| compound | symmetry | case | functional | remark | result | expt. |
|---|---|---|---|---|---|---|
| Ti2NbP | Pnma | - | r2SCAN | - | titanium 3d density of states at the Fermi energy per eV per titanium atom 0.72; niobium 4d density of states at the Fermi energy per eV per niobium atom 0.64; phosphorus 3p density of states at the Fermi energy per eV per phosphorus atom 0.053 | - |
| TlSbP2Se6 | P21 | As on Se's site, site 2a at 0.15 0.41 0.52, in the growth that favours it most | r²SCAN+rVV10 with HSE06 band edges | - | formation energy at the VBM for charge state -1 1.26 eV | - |
| ZnGa2Se4 | P-42m | - | r2SCAN | - | E(VB) − E(VB−1) 0.00 eV | - |
| Cs2Na2SeTe | P4mm | - | HSE06 | - | formation energy -1.17 eV atom⁻¹ | - |
| Ca8NiAg2 | C2/m | - | r2SCAN | - | calculated energy band gap 0.00 eV | - |
| Pt3Zn2Al | Cmmm | - | SOGGA | - | calculated energy band gap 0.00 eV | - |
| (100)-oriented BaIn2Te4 surface | I422 | 8.5 Å film | HSE06 | - | avg. NN distance r_NN 2.910 angstrom; separation of the film's two opposite outermost atomic planes 7.532 angstrom; shortest interatomic distance 2.794 angstrom | - |
| HfCo2Ga | Fm-3m | - | r2SCAN | - | net spin moment 0.26 μ_B/atom | saturation moment per atom 0.15 μB |
| Pb6CdTe7 | I4/mmm | - | vdW-DF3-opt1 | doubtful: it includes the strain energy of another functional's geometry | formation energy -0.36 eV atom⁻¹ | - |
| Tl2Se3 | C2/c | holes | r²SCAN+SOC | The undoped crystal's own electrons and holes change the coefficient by 10 μV/K or more up to 10¹⁸ per cm³ at 600 K and up to 10¹⁹ at 900 K, and the second set's often at heavier doping and lower temperature too. Those values, of which some even have their sign reversed, hang on the gap, and on giving electrons and holes the same relaxation time. r2SCAN usually makes a gap too narrow. HSE06 gives these bands a gap of 0.97 eV | Seebeck coefficient α for a doping density of 1e+18/cm³ at 300 K 567 uV/K; Seebeck coefficient α for a doping density of 1e+19/cm³ at 300 K 369 uV/K; Seebeck coefficient α for a doping density of 1e+20/cm³ at 300 K 180 uV/K; Seebeck coefficient α for a doping density of 1e+21/cm³ at 300 K 88 uV/K | - |
| PrTaO4 | P2_1/c | - | r2SCAN | - | highest polar LO phonon frequency 844 cm^-1 | - |
| In2CdF4 | I4/mmm | - | r²SCAN+rVV10 | - | CBM effective mass 0.27 mₑ | - |
| Hf2AuSi2 | P4/mbm | - | r2SCAN | - | hafnium 5d density of states at the Fermi energy per eV per hafnium atom 0.71; gold 5d density of states at the Fermi energy per eV per gold atom 0.12; silicon 3p density of states at the Fermi energy per eV per silicon atom 0.11 | - |
| Sr2Pt4AgZn3 | P-4m2 | - | r2SCAN | - | ε_1 at 633 nm -4.0; imaginary relative permittivity (2nk) at 633 nm 16 | - |
| Na2MnSn2S6 | C2/m | - | r²SCAN shifted to the HSE06 gap | - | static index of refraction (electronic only) 2.36; clamped-ion dielectric permittivity ε(∞) 5.58; real refractive index (589 nm) 2.53; double refraction at long wavelengths 0.208; optical birefringence at 589 nm 0.316; absorption threshold for vertical transitions at α = 1 μm⁻¹ 1.99 eV | - |
| V2W | Fd-3m | - | r2SCAN | - | DOS(E_F) (with SOC) 0.51 per eV per atom; cohesive energy E_c including the spin-orbit interaction 5.66 eV atom⁻¹ | - |
| TiGeSi | C2/c | Ti 2p core level, reference: titanium, in space group 194 | r2SCAN | - | core-level binding energy referenced to the Fermi level 453.64 eV; BE shift -0.16 eV; initial-state contribution to the core-level shift -0.28 eV; core-level shift due to final-state effects 0.11 eV | - |
| InAl3P4 | P-43m | - | r2SCAN | - | maximum longitudinal piezoelectric stress coefficient 0.02 C m⁻²; maximum longitudinal piezoelectric strain constant 0.1 pC/N; highest piezoelectric d constant for shear deformation 0.2 pC/N; magnitude of d_h 0.0 pC/N; maximum longitudinal piezoelectric voltage coefficient 1.5 mV m/N; max. thickness-mode k² 0.0 % | - |
| I41/amd Sn(100) on F-43m GaN(110) | - | - | r²SCAN+rVV10 with HSE06 band edges | this method failed a lab check: a barrier's change between two metals on one substrate | Schottky barrier height for electrons 0.819 eV; Schottky barrier height for holes 2.18 eV | - |
| Zn2Ga2S5 | P1 | zinc on the gallium site | the study of a defect (r²SCAN, against HSE06's band edges, with one trapped carrier's self-interaction removed) | - | defect formation enthalpy at mid-gap E_F under the growth conditions most favourable to the defect -0.33 eV | - |
| CsCuCl3 | P6122 | - | r²SCAN+U+rVV10 | - | formation energy -1.43 eV atom⁻¹ | - |
| GdDyH2Br4 | P-6m2 | - | r²SCAN+rVV10 shifted to the HSE06 gap | - | refractive index at 589 nm (E ⊥ c) 2.10; refractive index for 589 nm light polarised parallel to the c-axis 2.03 | - |
| Ca4ZrNb3N8 | R-3m | - | r2SCAN | - | DOS at the Fermi level 0.31 per eV per atom | - |
| Ta12O29(AsO4) | C2 | - | r2SCAN | - | O 2p PDOS per atom integrated over occupied states 4.9; oxygen 2p band centre (filled states only, Fermi level at zero) -2.52 eV | - |
| Ti4CTe5 | C2/m | - | r²SCAN+rVV10 | - | cell volume per atom 22.4 Å³/atom | - |
| Cd2Hg2ZnS5 | I-4m2 | - | HSE06 | - | lowest zone-center optical phonon frequency (negative if imaginary) 29.44 cm^-1 | - |
| Y2CoZn | Fm-3m | neutral Co-on-Zn antisite, 32-atom cell, from the pure elements | r2SCAN | doubtful: the cells may be in different spin or electronic states, so their differences needn't come from the stated change | E_form -2.34 eV | - |
| CsTb2Ag3Se5 | Cmcm | - | r²SCAN+rVV10 shifted to the HSE06 gap | 4f levels left out | calculated E_onset − E_g 0.23 eV; absorption threshold for vertical transitions at α = 10 μm⁻¹ 2.94 eV; α at 589 nm (direct transitions only) 0.43 per μm; ideal solar conversion efficiency of a 0.5 micron thick PV cell without phonon-assisted absorption 17.0 % | - |
| (100)-oriented Bi4Fe2O9 surface | C2 | - | r²SCAN+rVV10 | - | surface ionization energy 4.85 eV | - |
| Ga2AlAs3 | P3m1 | +3.6% biaxial strain in the (0001) plane | PBEsol | - | lowest zone-center optical phonon frequency (negative if imaginary) 37.79 cm^-1 | - |
| GaAlB2Sb4 | Cm | - | r2SCAN | - | lowest zone-center optical phonon frequency (negative if imaginary) 53.34 cm^-1 | - |
| tetragonal Si3Ge (112) [diamond structure (110)] on top of orthorhombic ZnGeN2 (010) | - | - | r²SCAN+rVV10 with HSE06 band edges | - | valence band offset ΔE_v (positive if lower in ZnGeN2) 1.96 eV; conduction band offset ΔE_c (positive if lower in ZnGeN2) -0.481 eV | - |